Task: estimate the GGA-PBEsol result for AlBAs2 [P-4m2].
Answer: cell parameter a 3.647 angstrom, c 5.422 angstrom, crystal density 4.319 g/cm³, average nearest-neighbour interatomic distance 2.216 angstrom, minimum first-shell distance around Al 2.404 angstrom and longest Al–neighbour distance in the first coordination sphere 2.404 angstrom

Task: estimate the LDA result for rock-salt LiF.
Answer: volume per atom 7.5 Å³/atom
Experiment gives LiF (Fm-3m) a volume of 8.17 Å³/atom (diffraction).

Task: estimate the GGA-PBE result for HfSiC₂ [#160] (on the lattice of TiSiC2) (remark: doubtful).
Answer: electron band mass 0.46 m0

Q: What does r2SCAN+U give for the cobalt uranium oxide CoUO₄ [#74]?
A: The crystal density is 8.10 g/cm³ and the energy relative to the most stable decomposition products is 5 meV atom⁻¹.

Task: estimate the r2SCAN+rVV10 result for rhombohedral BiI₃ [#148].
Answer: E_form -0.51 eV/atom
Experimentally, it has a formation enthalpy of -151 kJ/mol (298 K).

Task: estimate the GLLB-SC result for the beryllium zinc sulfide BeZn₂S₃ [#156] (+1% biaxial strain in the (10-10) plane).
Answer: electron band mass 0.24 m0

Q: What does r2SCAN+rVV10 give for Cs4SnF6 [Imm2]?
A: The crystal density is 4.48 g/cm³, the energy relative to the most stable decomposition products is 57 meV atom⁻¹ and the energy of cohesion is 3.87 eV/atom.

Task: estimate the vdW-DF-cx result for CuBS2 [I-42d].
Answer: E_form -0.42 eV/atom

Q: What does the Bethe-Salpeter equation (on r2SCAN's bands) give for BeLi₂OF₂ [#160] (gap: G0W0)?
A: The S1 exciton binding energy (BSE) is 1.392 eV, the energy of the first bright exciton relative to the lowest singlet exciton is 0.000 meV, the offset above S1 of the lowest singlet exciton that is not optically dark is 0.000 meV, the total oscillator strength f_tot of the first bright exciton is 4.91 per nm³, the lowest bright exciton oscillator strength for optimally polarised light is 7.4 per nm³ and the singlet–triplet exchange splitting of the lowest exciton is 313.8 meV.

Task: estimate the r2SCAN+U+rVV10 fit to orders result for Mn2FeCl6 [P42/mnm] (transition: Néel).
Answer: mean-field Néel temperature T_N from energy mapping 142 K, θCW (fit to energies of magnetic configurations) -142 K, magnon bandwidth from energy mapping 19 meV and spin-wave velocity (total-energy mapping) 6.6 km s⁻¹

Task: estimate the r2SCAN+U result for Cs2Co2O5 [Cmc21].
Answer: crystal density 4.38 g/cm³ and energy relative to the most stable decomposition products 87 meV atom⁻¹

Task: estimate the r2SCAN+rVV10 result for AgNi2F6 [P21/c].
Answer: E_form -1.93 eV/atom